## Sc2Ni3PtSi4 (P-4m2)
DFT (r2SCAN) results
mean atomic volume: 14.2 Å3/atom

## elpasolite cesium sodium lanthanum chloride (Fm-3m)
r2SCAN+rVV10 results
formation enthalpy: -2.53 eV per atom
lab value: formation enthalpy -2391 kJ/mol, or -2.478 eV/atom (ideal cryolite (elpasolite), cubic, single crystal, 298 K, solution calorimetry with thermochemical cycle)